GW (G0W0@PBE) predicts that cubic ZnO (space group F-43m) (+1.2% strain applied along the [110] axis) has a calculated E_gap of 1.78 eV. As measured, unstrained ZnO (zinc blende, F-43m) has a band gap of 3.27 eV.
PET-OMat-S (machine-learned potential) gives tetragonal B3P2Sb (space group I-4m2) an atomic volume of 13.8 A^3/atom.
GGA-PBEsol gives TiNbB2Cl2 (space group P3m1) a formation energy from the elements of -1.22 eV/atom.
GGA-PBEsol predicts that kotulskite (PdTe) (space group P63/mmc) (under biaxial strain of +1.5% in the (0001) plane) has a 300 K lattice-scattering resistivity in the basal plane of 24.66 μΩ cm, a phonon-limited resistivity along the c axis at 300 K of 17.52 μΩ cm, an electron-phonon coupling strength λ of 0.664 and an electronic mean free path ℓ at 300 K of 5.332 nm. As measured, unstrained PdTe (NiAs-type hexagonal, P63/mmc) has a resistivity of 61.7 μΩ cm (single crystal, 300 K, four-probe resistivity). As measured, unstrained PdTe (P63/mmc) has an electron–phonon coupling constant of 0.7 (polycrystal, by McMillan's formula, McMillan formula from Tc and a Debye temperature of 200 K).
r2SCAN+U gives LiCrTcO4 (space group Pmma) a maximum local moment m_max of 2.43 Bohr magnetons, a magnetisation μ0M of 0.00 T and an energy of the lowest non-ferromagnetic order relative to the ferromagnetic state of -110 meV per magnetic atom.
PBE+D3(BJ) gives a sheet of TiS2 (space group P63/mmc) (1 layer) a cleavage energy of 0.47 J/m^2.
r2SCAN+U gives triclinic PdVF6 (space group P-1) a ρ_calc of 4.37 g/cc.
r2SCAN+rVV10 gives orthorhombic Rb2Zn3S4 (space group Ibam) an atomic volume of 23.4 A^3/atom.
r²SCAN predicts that CsAuS2 (space group P4/mbm) has a formation energy from the elements of -0.71 eV/atom.
r2SCAN+rVV10 predicts that rhombohedral TlTe (space group R3m) has an exfoliation energy (E_exf) of 16.8 meV Å⁻².
r²SCAN predicts that tetragonal GdNi2P2 (space group I4/mmm) has an incompressibility of 152 GPa.
GGA-PBE predicts that tetragonal LiInO2 has a ρ_calc of 5.61 g/cc, an energy relative to the most stable decomposition products of -28 meV/atom and an E_coh of 4.24 eV/atom.
optB86b-vdW predicts that rhombohedral Bi2InAlSe6 (space group R3m) has an atomic volume of 26.3 A^3/atom.
GLLB-SC predicts that cubic Tl2SiF6 (space group Fm-3m) (fixed K2SiF6 cell) has a calculated E_gap of 7.59 eV.
GGA-PBEsol gives Mg3ScB8 (space group P6/mmm) a ρ_calc of 2.963 g/cc, a mean NN distance of 2.001 angstrom, an a-axis length of 6.148 angstrom, a unit-cell parameter c of 3.499 angstrom, an average nearest-neighbor distance around Mg (CN = 12) of 2.488 angstrom and an average nearest-neighbor distance around Sc (CN = 12) of 2.505 angstrom.
r²SCAN predicts that CoAlSi (space group P4/nmm) has an atomic volume of 13.6 A^3/atom.
PET-MAD-S 1.6 (machine-learned potential) gives trigonal AuCuIn2 (space group P-3m1) a GH of 12.32 GPa, a modulus of elasticity (Hill average) of 35.08 GPa, a second-order elastic constant C11 of 82.87 GPa, a second-order elastic constant C12 of 77.77 GPa, a second-order elastic constant C13 of 59.74 GPa and a second-order elastic constant C33 of 135.7 GPa.
GGA-PBEsol predicts that a neutral Y vacancy (16-fold site) in tetragonal Y3Si2F (space group P-4m2) (supercell of 24 atoms) has a maximum host-atom displacement of 0.720 angstrom.
GGA-PBE predicts that monoclinic CoPtNi2Si4 (space group P21/m) (under biaxial strain of +1.6% in the (001) plane) has an a-axis length of 5.325 angstrom, a length of lattice vector b of 3.435 angstrom, a unit-cell parameter c of 11.49 angstrom, a ρ_calc of 7.641 g/cc, a mean NN distance of 2.324 angstrom and a minimum first-shell distance around Co of 2.309 angstrom.
r2SCAN+D4 gives Cl2O (space group I41/amd) a ρ_calc of 2.22 g/cc and an energy relative to the most stable decomposition products of 294 meV/atom.
LDA gives tetragonal Cu2GaAlSe4 (space group I-4) a formation energy from the elements of -0.49 eV/atom.
r²SCAN predicts that TmRhO3 (space group Pnma) has an incompressibility of 213 GPa.
r²SCAN predicts that cubic NaLaFeH6 (space group F-43m) has a calculated E_gap of 1.93 eV.
GGA-PBE gives rhombohedral AlCu (space group R-3m) a product of resistivity and electron mean free path in the ab plane of 6.699 10⁻¹⁶ Ω m² and a ρ0 × λ (∥ c) of 10.27 10⁻¹⁶ Ω m².
r²SCAN gives monoclinic Tl2Cd2Te3 (space group C2/m) a calculated E_gap of 0.81 eV.
PBE+D3(BJ) predicts that rhombohedral GaAlO3 (space group R3m) (under biaxial strain of -1% in the (0001) plane) has an out-of-plane strain normal to (0001) of 2.077 %.
HSE predicts that 4H-CdI2 has a calculated Eg^dir of 3.28 eV. Measurements on it find a smallest direct gap of 3.8 eV (at an unstated temperature, by optical reflectivity, on a single crystal).
AM05 gives trigonal TiTaCN (space group P3m1) (fixed ZrTaCN cell) an electronic DOS in a window of about ±0.2 eV centered on the Fermi energy of 0.306 states/eV per atom and an average band velocity magnitude at EF of 3.813 10⁵ m/s.
PET-OMat-S (machine-learned potential) predicts that cubic InAlSi (space group F-43m) (remark: without LO-TO splitting) has an ω_max(Γ) of 161 cm^-1.
HSE gives orthorhombic BeSiO3 (space group Ibam) a formation energy from the elements of -2.88 eV/atom.
r2SCAN+rVV10 gives the (103) surface of LaRh2Si2 (space group I4/mmm) a specific surface energy of 1.64 J/m^2.
GGA-PBEsol predicts that antiperovskite Ca3PbO (remark: doubtful) has a macroscopic Grüneisen parameter at 300 K of 1.541.